- Sr$_{2}$PdCuIn$_{4}$ in Amm2: r2SCAN energy of formation -0.55 eV per atom
- MnIn$_{4}$SnS$_{8}$ in R3m, at a temperature of 600 K: r2SCAN median free path (heat carriers) 24 nm, median speed (heat carriers) 2.2 km/s, median lifetime (heat carriers) 9.8 ps
- C49 ZrSi$_{2}$(010) on tetragonal MoSi$_{2}$(001): r2SCAN+rVV10 work of separation 3.34 J/m², shortest distance across 2.51 Å
- Mn2Fe2HfZrSi4 in C222: HSE06 energy of formation -0.49 eV per atom
- Pd2CoNi4 in Imm2: HSE06 (remark: doubtful: it includes the strain energy of another functional's geometry) energy of formation -0.15 eV per atom
- CrGeTe$_{3}$ in R-3: r2SCAN+rVV10 rms displacement along one axis at 298 K (Cr) 0.102 Å, rms displacement along one axis at 298 K (Ge) 0.109 Å, rms displacement along one axis at 298 K (Te) 0.106 Å
- LaPdGaAl in R3m, Cd substituting for Ga, 1 in 8: PBEsol substitution energy 1.03 eV
- Ti$_{3}$Si$_{5}$C$_{8}$ in P3m1, -1% (11-20) biaxial strain: HSE06 calculated band gap 1.51 eV
- (103)-oriented LiAlTiO$_{4}$ surface in Imma: r2SCAN (remark: may be polar) surface energy 1.47 J/m²
- Rb2SiP2 in Ibam: r2SCAN calculated band gap 1.52 eV
- Mn22SnB6 in Fm-3m: r2SCAN density 7.02 g/cm³, energy above competing phases 64 meV/atom, cohesive energy 3.98 eV/atom, states at Fermi level 0.48 per eV per atom
- YPdAg in Cmcm: r2SCAN nearest neighbours (Ag–Ag) 2.83 Å, nearest neighbours (Pd–Ag) 2.87 Å, nearest neighbours (Y–Pd) 2.93 Å
- rock-salt RbI in Fm-3m, on the r2SCAN+rVV10 structure: QSGW with the vertex calculated least direct gap 6.61 eV [expt.: band gap 5.8 eV]
- SeOCl2 in P21/c: r2SCAN+rVV10 energy above hull 0.0 meV/atom, cohesive energy 2.65 eV/atom, density 2.96 g/cm³
- Nb$_{6}$RhPd in I4/mmm: r2SCAN field gradient Vzz (Rh) -7.67 ×10²¹ V/m², field gradient's asymmetry (Rh) 0.00, field gradient Vzz (Pd) -8.36 ×10²¹ V/m², field gradient's asymmetry (Pd) 0.00, quadrupole coupling size (Pd) 133 MHz, highest NQR line (Pd) 40.0 MHz
- Cd5SSeTe3 in R3m: LDA (remark: doubtful: the gap is so narrow that the bands may be crossed or inverted) calculated smallest direct gap 0.054 eV